formula; space group; system; method; atomic volume [A^3/atom]; expt.
GaAl2B2Sb5; R3m; at 6 GPa; r2SCAN-L; 23; -
BaAg4La; F-43m; -; DFT (PBEsol); 23; -
Rb2TeSeS4; P1; under uniaxial strain of -1.2% in the [001] direction; HSE06 hybrid DFT; 33; -
Ti2Cr; Cmcm; -; HSE06 hybrid DFT; 15; -
LiNi2Sn; Fm-3m; -; r2SCAN meta-GGA; 13; volume = 13.25 Å³/atom (diffraction)
In2AlP2As; Cm; at 2 GPa; r2SCAN meta-GGA; 24; -
Cu3InO6; P21/c; -; r2SCAN meta-GGA; 11; -
SrPd2As2; I4/mmm; -; BLYP; 22; -
CoPuF6; R-3; -; r2SCAN+U; 15; -
Pd6Ag2Au; Fmmm; -; r2SCAN meta-GGA; 16; -
Sc2Ni2Ge3; Cmcm; under biaxial strain of -1.5% in the (001) plane; r2SCAN meta-GGA; 15; -
Sn2Te5; C2/m; -; r2SCAN meta-GGA; 37; -
Cu5AlO4; P-3m1; -; r2SCAN meta-GGA; 11; -
Ga3B2As5; I-4m2; -; PET-MAD-S 1.6 (machine-learned potential); 19; -
TmB13C; Ima2; -; r2SCAN meta-GGA; 8; -
PbZr2O2; I4/mmm; -; HSE06 hybrid DFT; 16; -
BaRhCu2; R3m; -; r2SCAN meta-GGA; 22; -
Cd3Pt4Ag; I4/mmm; -; r2SCAN meta-GGA; 17; -
lanthanum titanium trioxide; R-3c; -; r2SCAN+U; 13; LaTiO3 (Pm-3m): volume = 12.05 Å³/atom (diffraction)
MnS; Amm2; -; r2SCAN meta-GGA; 21; MnS (F-43m): volume = 21.95 Å³/atom (diffraction)
Mo2WH3; Cmcm; -; r2SCAN-L; 9; -
SnSiO4; I-4; under uniaxial strain of -3.6% in the [100] direction; PET-OMat-S (machine-learned potential); 18; -
ZrMo2O5; P1; -; r2SCAN meta-GGA; 12; -
BaRuIn4; Pmma; -; r2SCAN meta-GGA; 26; -